Simulation summary

Al2PSb (P3m1), -0.5% uniaxial strain along [11-20] / MS2 / calculated lowest direct bandgap: 0.829 eV
zinc-blende CdTe (F-43m), +1.5% biaxial strain in the (001) plane / B3PW91 / calculated lowest direct bandgap: 1.746 eV; vs experiment: unstrained CdTe (zinc blende, F-43m): band gap = 1.5 eV
InGaN2 (P-4m2) / LAK / calculated lowest direct bandgap: 1.004 eV; vs experiment: In0.5Ga0.5N (alloy, wurtzite, P63mc): band gap = 1.75 eV (film, 295 K, optical absorption)
GaHO₂ (Pnnm), keeping the HAlO₂ lattice / HSE06 hybrid DFT / calculated lowest direct bandgap: 6.679 eV; vs experiment: GaHO2 (α, Pnma): optical gap = 5.27 eV (direct allowed transition, sol-gel dip-coated film on quartz, UV-VIS absorption)
ScInN2 (P-4m2) / DFT-LDA / calculated lowest direct bandgap: 2.053 eV
cubic SZn, under biaxial strain of -3% in the (001) plane, other dimensions fixed / GW (G0W0@PBE) / calculated lowest direct bandgap: 3.639 eV; vs experiment: unstrained SZn (zincblende, F-43m): band gap = 3.66 eV (300 K)
zinc-blende AsGa (F-43m), under biaxial strain of -4.5% in the (001) plane / GW (G0W0@PBE) / calculated lowest direct bandgap: 1.534 eV; vs experiment: unstrained AsGa (zincblende, F-43m): band gap = 1.42 eV (300 K, spectroscopic ellipsometry)
B2 ClCs / GW (G0W0@PBE) / calculated lowest direct bandgap: 7.886 eV; vs experiment: band gap = 8.1 eV
F₆NaRb₂Rh (Fm-3m), keeping the K₂NaRhF₆ lattice / GW (G0W0@PBE) / calculated lowest direct bandgap: 5.716 eV
InTe, sheet, two layers, turned 180°, Te over In / r2SCAN meta-GGA / calculated lowest direct bandgap: 1.530 eV
w-BN (P63mc), -0.8% biaxial strain in the (11-20) plane / PBE+D2 / calculated lowest direct bandgap: 8.362 eV; vs experiment: BN (hexagonal (h-BN), P63/mmc): smallest direct gap = 6.4 eV (film, 300 K, photocurrent spectroscopy)
K2NiF4-type CdCl₄Cs₂ (I4/mmm) / HSE06@PBE / calculated lowest direct bandgap: 4.893 eV